DFT results

compound	space group	case	experimental value	functional	remark	result
MgZn7O8	P3m1	(21-30) surface, ending in MgZnO2 over Zn2O2, from the bulk band edges	-	HSE06	-	surface ionization energy 6.82 eV
SrIr2Zn2B	P4/mmm	-	-	r²SCAN	-	interband ε2 (3 eV) 12; interband ε2 (5 eV) 6.8
In3Ga2P5	R3m	-	-	HSE06	-	mean electron mass 0.11 electron masses
Mn4CuAl4Ge	P4/m	-	-	r²SCAN	-	bulk modulus 103 GPa
Cs2K2Cd3O5	P-1	-	-	r²SCAN	-	energy of formation -1.28 eV per atom
LaRhF6	R-3	-	-	r²SCAN	doubtful: it relaxed to a cell whose proportions differ from the given one's by over 8%	mean electron mass 2.15 electron masses
BiSbTe3	P2/m	tantalum dopant on a bismuth site	-	DD-RSH-CAM	further charges may be stable	zero phonon line (hole capture at charge +1) 0.29 eV; relaxation energy (hole capture at charge +1) 0.11 eV; emission peak if radiative (hole capture at charge +1) 0.19 eV; emission width at 300 K (hole capture at charge +1) 0.17 eV
LaZrSbO6	P-31c	-	-	r²SCAN	-	electron Frohlich coupling 3.11; electron polaron binding 197 meV; electron polaron mass 1.9 m_e; hole Frohlich coupling 6.05; mean longitudinal polar phonon 62 meV
Ag2SnSe2S	Cmc2_1	silver-on-tin antisite, under the most favorable growth conditions for the defect	-	r2SCAN+rVV10 with HSE06 band edges	-	formation energy with Fermi level at valence band top (charge -2) 2.73 eV; formation energy with Fermi level at valence band top (charge -3) 4.25 eV
Cd4ZnSeTe4	I-4m2	-	-	Stillinger-Weber (force field)	-	lowest optical phonon at the zone centre (negative if imaginary) 40.40 cm⁻¹
SrCa2P2	P-3m1	Li on Ca's site	-	r2SCAN+rVV10 with HSE06 band edges	-	transition level above valence band (+3/0) 0.06 eV; transition level below conduction band (+3/0) 2.26 eV; transition level above valence band (0/-1) 0.45 eV; transition level below conduction band (0/-1) 1.87 eV
VSn2Se6	R-3	2D slab, number of layers: 2	-	r2SCAN+D3(BJ)	doubtful	cleavage energy 0.22 J/m²
SrCaCo(PO4)2	P-1	at 300 K	-	r2SCAN+U	-	frequency below which heat is carried in 100 nm grains (50%) 58 cm-1; frequency below which heat is carried in 100 nm grains (90%) 187 cm-1
Si0.69Al0.31O0.738N0.738 glass	-	-	-	r2SCAN+rVV10	a learned potential made the glass	harmonic heat capacity (500 K) 0.976 J/(g K); harmonic heat capacity (600 K) 1.04 J/(g K)
Co3Sn3As4	P2_1/c	-	-	r2SCAN+rVV10	-	energy of formation -0.15 eV per atom
TaPd5Zn	P4/mmm	-	-	r²SCAN	-	nearest neighbours (Pd–Zn) 2.53 Å; nearest neighbours (Pd–Pd) 2.74 Å; nearest neighbours (Ta–Pd) 2.74 Å
Na3AsS3	P213	As on Na's site, site 4a at 0.31 0.31 0.31, in the growth that favours it most	-	r2SCAN with HSE06 band edges	further charges may be stable	formation energy with Fermi level in mid gap 1.74 eV
HfIrAl	Cmcm	-	-	r²SCAN	-	field gradient's asymmetry (Hf) 0.24; field gradient Vzz (Al) 3.33 ×10²¹ V/m²; field gradient's asymmetry (Al) 0.43
La3Ag2Zn3	Cmcm	-	-	r²SCAN	-	unscreened plasma energy of free electrons 2.58 eV; least unscreened plasma energy over polarisations 2.39 eV; lowest plasmon 11.65 eV; plasmonic quality −ε1/ε2 at 633 nm 0.74; sunlight absorbed by an opaque piece 34 %; daylight through a 10 nm film 33 %
Ca2MgAg4Al3	P-4m2	-	-	r²SCAN	-	resistivity times mean free path along worst axis 16.6 ×10⁻¹⁶ Ω m²
Sb2Se	P1	-	-	r2SCAN+rVV10 shifted to the HSE06 gap	-	calculated onset above band gap 0.25 eV; onset of direct absorption at 10 per μm 1.06 eV; direct absorption at 589 nm 30 per μm; efficiency of an ideal solar cell 0.5 μm thick by direct absorption 20.0 %
α-tin(II) oxide	-	-	volume = 18.13 Å³/atom (296 K, diffraction)	r2SCAN+D3(BJ)	-	volume 17.2 Å³ per atom
Y3Cu3Al	C2/m	-	-	r²SCAN	-	energy above hull 50 meV/atom; cohesive energy 4.24 eV/atom; density 5.50 g/cm³
CaMg6Y	P-6m2	-	-	PBEsol	-	lowest optical phonon at the zone centre (negative if imaginary) 65.18 cm⁻¹; resistivity from phonons at 300 K (in the basal plane) 23.75 μΩ cm; resistivity from phonons at 300 K (along c) 27.89 μΩ cm; electron-phonon coupling constant λ 0.334; electrons' mean free path at 300 K 6.492 nm
Pb2TiS4	Pbam	-	-	r2SCAN+rVV10	-	energy of formation -0.98 eV per atom
Al2GeSe	I-42d	selenium-on-aluminum antisite	-	r2SCAN with HSE06 band edges	further charges may be stable	zero phonon line (electron capture at charge 0) 0.96 eV; relaxation energy (electron capture at charge 0) 0.18 eV; mean phonon energy (electron capture at charge 0) 29 meV; lower bound on the Huang Rhys factor (electron capture at charge 0) 6.2; classical barrier to nonradiative capture (electron capture at charge 0) 0.85 eV; emission peak if radiative (electron capture at charge 0) 0.78 eV
BaMg2PdGa	P4/mmm	-	-	r²SCAN	-	volume 25.6 Å³ per atom
HfMn2	R-3m	-	-	r²SCAN	-	interband ε2 (3 eV) 17; interband ε2 (5 eV) 8.9
Y3Ga2InN6	C2/m	-	-	r²SCAN	without LO-TO splitting	top optical phonon 669 cm⁻¹
α-niobium(IV) oxide	I4_1/a	-	-	r²SCAN	-	thermal expansion at 300 K (a) 1.4 ppm/K; thermal expansion at 300 K (b) 1.4 ppm/K; thermal expansion at 300 K (c) 3.5 ppm/K
CuMn3Br8	C2/m	-	-	r2SCAN+U+rVV10	-	volume 26.2 Å³ per atom
Mg3RuO6	R-3	-	-	r²SCAN	-	largest atomic moment 1.25 μB; magnetisation 0.22 T; size of the spin polarisation at Fermi level 100 %; lead of parallel spins over the best other order 43 meV per magnetic atom